tetragonal rutile stannic oxide, biaxially strained by -3% in the (001) plane
functional: PBE0
calculated minimum direct energy gap: 3.803 eV
experimental value: unstrained SnO2 (rutile, P42/mnm): band gap 3.5 eV

B3 zinc(II) oxide
functional: PBE
calculated minimum direct energy gap: 0.632 eV
experimental value: band gap 3.27 eV (zinc blende)

ordered Cd0.25Mg0.75O (Cm, monoclinic), shear strain of +3.6% between the [010] and [001] directions
functional: PBE0@PBE
calculated minimum direct energy gap: 3.953 eV

beta-magnesium silicide, ε = +1.6% along [111], all other strain components zero
functional: B3LYP
calculated minimum direct energy gap: 2.925 eV
experimental value: unstrained Mg2Si (antifluorite, Fm-3m): smallest direct gap 2.27 eV (E0 transition at k = 0, tentative assignment, electroreflectance)

diamond (carbon), at 4 GPa
functional: PW91
calculated minimum direct energy gap: 5.685 eV
experimental value: C (diamond, Fd-3m) at ambient pressure: smallest direct gap 7.3 eV

TaVO5 (P21/m, monoclinic), (010) facet, thickness t = 7.5 Å
functional: HSEsol
calculated minimum direct energy gap: 3.282 eV

cubic barium titanium oxide
functional: GW (G0W0@PBE)
calculated minimum direct energy gap: 3.213 eV
experimental value: band gap 3.41 eV (thermal gap from high-temperature equilibrium conductivity (above 600 C), conductivity minimum vs PO2)

AlBPSb (P3m1), on the lattice of GaBPSb
functional: HSEsol
calculated minimum direct energy gap: 1.873 eV

In2GeHfO7 (Cm, monoclinic), biaxially strained by +3% in the (001) plane
functional: PBEsol
calculated minimum direct energy gap: 2.304 eV

cubic lithium sulphide, under biaxial strain of +2.4% in the (111) plane, other dimensions fixed
functional: GLLB-SC
calculated minimum direct energy gap: 6.773 eV

ordered Mg0.5Zn0.5S0.5Se0.5 (Pmm2, orthorhombic), biaxially strained by +1.6% in the (010) plane
functional: HSE06@PBE
calculated minimum direct energy gap: 2.973 eV

ordered CdS0.5Te0.5 (P-4m2, tetragonal), under biaxial strain of +1.5% in the (001) plane, other dimensions fixed
functional: PBEsol
calculated minimum direct energy gap: 0.379 eV

aluminum arsenide (AlAs), biaxially strained by +1.5% in the (110) plane
functional: HSE03
calculated minimum direct energy gap: 2.361 eV
experimental value: unstrained AlAs (F-43m): smallest direct gap 3.02 eV

potassium nitrate-III, at 8 GPa
functional: HSE06@PBE
calculated minimum direct energy gap: 5.083 eV

Cd2ZnTe3 (I-4m2), -3% biaxial strain in the (001) plane, other dimensions held
functional: PW91
calculated minimum direct energy gap: 0.849 eV

ordered LiTa0.5Nb0.5O3 (R-3, rhombohedral), biaxially strained by -2.4% in the (0001) plane
functional: PBEsol0
calculated minimum direct energy gap: 5.233 eV

lead scandium niobate (Pb2ScNbO6) (P4/mmm, tetragonal)
functional: revPBE
calculated minimum direct energy gap: 1.454 eV
experimental value: Pb2ScNbO6 (alloy, Pm-3m): band gap 3.2 eV (optical absorption edge)

rock-salt calcium sulphide (Fm-3m, cubic), at 2 GPa
functional: PBE+D3(BJ)
calculated minimum direct energy gap: 3.047 eV
experimental value: CaS (Fm-3m) at ambient pressure: smallest direct gap 5.3 eV

LiF (Fm-3m)
functional: r2SCAN
calculated minimum direct energy gap: 10.63 eV
experimental value: band gap 13.6 eV (NaCl structure)

ordered Mg0.5Zn0.5Te (R3m, rhombohedral)
functional: PBEsol
calculated minimum direct energy gap: 1.297 eV

CaI2 (P63mc), on the lattice of CdI2
functional: r2SCAN
calculated minimum direct energy gap: 4.383 eV